Calculated properties

According to DFT (r2SCAN), Na5Li4Ta3S12 (No. 121) has a bulk modulus B0 of 27 GPa.
At the MACE-MPA-0 (machine-learned potential) level, TiWRuCu (No. 99) shows a bulk modulus B0 of 204 GPa.
At the DFT (r2SCAN) level, NaAg2AlF6 (No. 225) shows a bulk modulus B0 of 72 GPa.
According to DFT (r2SCAN), Gd2OsIr3 (No. 166) has a bulk modulus B0 of 206 GPa.
According to DFT-PBEsol, D022 TaAl3 has a bulk modulus B0 of 139 GPa.
According to DFT-PBEsol, MgHgSe2 (R3m) has a bulk modulus B0 of 49 GPa.
At the DFT (r2SCAN) level, Na2TeO3 (No. 9) shows a bulk modulus B0 of 38 GPa.
At the DFT-PBEsol level, ε-TiH2 (No. 139) shows a bulk modulus B0 of 151 GPa. As measured, TiH2 (I4/mmm) has a bulk modulus of 142 GPa (powder, synchrotron X-ray diffraction to 90 GPa).
At the r2SCAN+rVV10 level, Cu2GaSe2I (No. 36) shows a bulk modulus B0 of 49 GPa.
According to PET-OMAD-S (machine-learned potential), wulfenite (PbMoO4) (I41/a) has a bulk modulus B0 of 70 GPa. Measurements on it find a bulk modulus of 64 GPa (scheelite type, 298 K, K' fixed at 4).
At the MACE-MPA-0 (machine-learned potential) level, Hf2VRh (No. 141) shows a bulk modulus B0 of 134 GPa.
At the DFT (r2SCAN) level, ZnBe4O5 (No. 4) shows a bulk modulus B0 of 206 GPa.